DFT results

| Compound | Space group | Case | Functional | Remark | Result | lab value |
|---|---|---|---|---|---|---|
| orthorhombic Mg<sub>2</sub>Rh<sub>3</sub>Ga | Cmmm, #65 | - | r2SCAN meta-GGA | - | modulus of rigidity 82.0 GPa; E-modulus 208 GPa; Poisson ratio 0.27; density 8.32 g/cm^3; K 152 GPa; elastic anisotropy index Aᵁ 0.08 | - |
| cubic Xe(110) on orthorhombic BeO<sub>2</sub>H<sub>2</sub>(001), coincidence cell 2 | - | - | r²SCAN+rVV10 with HSE06 band edges | - | valence band step from the substrate to the film 0.568 eV; conduction band step from the substrate to the film -0.0655 eV | - |
| hexagonal LaPdPb | P-62m, #189 | - | r2SCAN meta-GGA | - | atomic volume 25 Å³/atom | - |
| triclinic nickel hexafluoroantimonate (NiSb<sub>2</sub>F<sub>12</sub>) | P-1, #2 | - | r²SCAN+U+rVV10 | - | largest phonon frequency in the Brillouin zone 725 1/cm; frequency of the uppermost LO branch as q → 0 725 1/cm; average phonon wavenumber 315 1/cm; Debye temperature θ<sub>D</sub> from the average phonon frequency 605 K; largest gap in the vibrational density of states (VDOS) 115 1/cm; ZPE 58.6 meV/atom | - |
| Ga3AlP4 | I-42m | - | HSE06 hybrid DFT | - | lattice thermal conductivity κ<sub>a</sub> at 300 K (Boltzmann transport, HSE06 hybrid functional) 58.31 W/(m·K); lattice thermal conductivity along the b axis at 300 K from the Boltzmann transport equation with HSE06 58.31 W/(m·K); phonon thermal conductivity along c at 300 K from Boltzmann transport calculations with the HSE06 hybrid functional 58.79 W/(m·K); MFP below which phonons contribute 50% of κ<sub>lat</sub> at 300 K (HSE06, BTE) 839.8 nm; mean lattice contribution to the thermal conductivity at 300 K with all elements monoisotopic (Boltzmann equation, HSE06) 60.16 W/(m·K); relative weight of the four-phonon channel in the scattering of phonons that carry heat, from HSE06-based Boltzmann transport at 300 K 7.3 % | - |
| amorphous La<sub>2</sub>Hf<sub>2</sub>O<sub>7</sub> | - | electrons trapped by the film itself | HSE06 hybrid DFT | this method missed its lab check; a learned potential made the glass | trap level σ over sites (vertical transition -1 → 0, energies from E<sub>v</sub>) 0.20 eV; trap level σ over sites (vertical transition -2 → -1, energies from E<sub>v</sub>) 0.24 eV | - |
| rhombohedral MnNpBr<sub>6</sub> | R-3, #148 | - | r²SCAN+U | - | Mn 3d PDOS per atom integrated over occupied states 5.2; occupied Mn 3d band centre relative to the VBM -3.29 eV; Np 6d PDOS per atom integrated over occupied states 2.2; Np 5f PDOS per atom integrated over occupied states 3.8; occupied Np 5f band centre relative to the VBM -1.30 eV; Br 4p PDOS per atom integrated over occupied states 5.3 | - |
| scheelite-type yttrium vanadate | - | holes | r²SCAN + SOC | - | maximum power factor per unit relaxation time (PF/τ) at 300 K 20 ×10¹⁰ W/(m K² s); maximum power factor per unit relaxation time (PF/τ) at 600 K 36 ×10¹⁰ W/(m K² s); maximum power factor per unit relaxation time (PF/τ) at 900 K 41 ×10¹⁰ W/(m K² s) | - |
| tetragonal barium hydride bromide (BaHBr) | P4/nmm, #129 | - | r²SCAN+rVV10 | - | heat of formation -1.7 eV/atom | - |
| HfZrO4 | Pc | C on O's site next to La on Zr's site, an ordered alloy | r2SCAN meta-GGA | the host may rearrange around C_O–La_Zr(+3); the host may rearrange around C_O(+4) | E<sub>bind</sub> for (C<sub>O</sub>-La<sub>Zr</sub>)<sup>+3</sup> from C<sub>O</sub><sup>+4</sup> + La<sub>Zr</sub><sup>-1</sup> (positive means attraction) 0.94 eV | - |
| trigonal Mg<sub>3</sub>Nb<sub>6</sub>O<sub>11</sub> | P-3m1, #164 | substitutional Mo on the Mg site (4-fold site), 1/6 substitution | optB88-vdW | doubtful: the moment doesn't fit the electron count, so bands are partly filled on this k-mesh | total spin magnetic moment of the cell 2.344 Bohr magnetons; maximum site-projected spin moment 1.592 Bohr magnetons | - |
| Rb2LuSbTe4 | P2/m | - | r2SCAN meta-GGA | - | computed band gap 1.5 eV | - |
| orthorhombic LaPS | Pnma, #62 | - | r2SCAN meta-GGA | - | E<sub>hull</sub> 0.0 meV/atom; cohesive energy 5.33 eV/atom; density 4.78 g/cm^3 | - |
| MgZn2-type HoTc<sub>2</sub> | - | - | r2SCAN meta-GGA | - | Ho 5d PDOS at E<sub>F</sub> (states/eV/Ho atom) 0.48; Tc 4d PDOS at E<sub>F</sub> (states/eV/Tc atom) 1.30 | - |
| PbGe3 | P-4m2 | - | HSE06 hybrid DFT | - | D(E) averaged from about 0.2 eV below to about 0.2 eV above E<sub>F</sub> 0.050 states/eV per atom | - |
| amorphous Hf oxynitride with 35% N | - | - | r²SCAN+rVV10 | a learned potential made the glass; this method failed its lab check; its conductivities tend to be low | κ<sub>AF</sub>(600 K) 0.974 W/(m·K) | - |
| monoclinic YCuZn | C2/m, #12 | - | r2SCAN meta-GGA | - | second-order elastic constant C<sub>11</sub> 115 GPa; second-order elastic constant C<sub>12</sub> 61.4 GPa; second-order elastic constant C<sub>13</sub> 59.8 GPa; second-order elastic constant C<sub>22</sub> 149 GPa; second-order elastic constant C<sub>23</sub> 59.9 GPa; second-order elastic constant C<sub>33</sub> 122 GPa | - |
| chlorosodalite (Na<sub>4</sub>Al<sub>3</sub>Si<sub>3</sub>O<sub>12</sub>Cl) | - | - | r2SCAN meta-GGA | - | Al 3p PDOS per atom integrated over occupied states 0.7; occupied Al 3p band centre relative to the VBM -3.11 eV; Si 3p PDOS per atom integrated over occupied states 0.9; occupied Si 3p band centre relative to the VBM -3.61 eV; O 2p PDOS per atom integrated over occupied states 5.2; occupied O 2p band centre relative to the VBM -2.02 eV | - |
| tetragonal ScZrBi | P4/nmm, #129 | - | MACE-MPA-0 (machine-learned potential) | - | G<sub>H</sub> 23.63 GPa; isotropic Young's modulus in the Voigt–Reuss–Hill (VRH) scheme 63.82 GPa; c<sub>11</sub> 90.24 GPa; c<sub>12</sub> 76.70 GPa; c<sub>13</sub> 44.88 GPa; c<sub>33</sub> 125.9 GPa | - |
| monoclinic Tl<sub>3</sub>Bi<sub>2</sub>TiTe<sub>6</sub> | C2/m, #12 | - | r²SCAN+rVV10 | - | E<sub>hull</sub> 23 meV/atom; cohesive energy 3.11 eV/atom; density 7.73 g/cm^3; E<sub>form</sub> (SOC) -0.372 eV/atom | - |
| orthorhombic HfNb<sub>2</sub>Ga | Cmcm, #63 | - | r2SCAN meta-GGA | - | width of the hyperbolic region 0.00 eV; mean imaginary part of the interband dielectric function from 800 to 2500 nm 49 | - |
| PdTe2 | P-3m1 | -1% uniaxial strain along [11-20] | r2SCAN meta-GGA | - | length of lattice vector a 4.068 Å; lattice parameter c 5.279 Å; density 7.989 g/cm^3; mean NN distance 2.715 Å; min. Te–1NN distance 2.715 Å; largest Te–ligand distance in the first coordination shell 2.716 Å | unstrained PdTe2 (CdI2 type, P-3m1): density = 8.29 g/cm³ (polycrystal); unstrained PdTe2 (P-3m1): a = 4.03, c = 5.12 Å |
| hexagonal Sc<sub>2</sub>Al (0001) surface | P6<sub>3</sub>/mmc, #194 | - | r2SCAN meta-GGA | - | specific surface energy 1.5 J/m² | - |
| orthorhombic VNi<sub>5</sub> | Cmmm, #65 | - | r2SCAN meta-GGA | - | heat of formation -0.1 eV/atom | - |
| InGa3P4 | P3m1 | -2.4% biaxial strain in the (10-10) plane | r2SCAN meta-GGA | - | lowest Γ-point phonon frequency excluding acoustic modes (imaginary reported as negative) 49.94 1/cm | - |
| orthorhombic LiTl<sub>2</sub>CuSiTe<sub>4</sub> | Ima2, #46 | - | r²SCAN+rVV10 | - | atomic volume 29 Å³/atom | - |
| hexagonal YAuSi (0001) surface | P6<sub>3</sub>/mmc, #194 | terminated by half a plane of Y, with AuSi beneath | r2SCAN meta-GGA | - | workfunction 2.0 eV | - |
| AgGa3Al2 | C2/m | - | r2SCAN meta-GGA | - | Al 3p PDOS per atom integrated over occupied states 2.0; occupied Al 3p band center relative to the Fermi level -4.45 eV | - |
| triclinic Ba<sub>2</sub>Mg<sub>7</sub>F<sub>18</sub> | P-1, #2 | - | r2SCAN meta-GGA | - | Ba 5p PDOS per atom integrated over occupied states 6.0; occupied Ba 5p band centre relative to the VBM -8.32 eV; F 2p PDOS per atom integrated over occupied states 5.8; occupied F 2p band centre relative to the VBM -1.33 eV | - |
| monoclinic sodium cobalt(II) phosphate (NaCoPO<sub>4</sub>) | P2<sub>1</sub>/c, #14 | for T = 300 K | r²SCAN+U | - | 50% thermal conductivity accumulation frequency 42 1/cm | - |
| tetragonal HfRhPtIn | I-4m2, #119 | - | r2SCAN meta-GGA | - | D(E<sub>F</sub>) with spin-orbit interaction 0.18 per eV per atom | - |
| monoclinic Tl<sub>3</sub>YBi<sub>2</sub>Se<sub>6</sub> | C2/m, #12 | - | r²SCAN+rVV10 | - | heat of formation -0.9 eV/atom | - |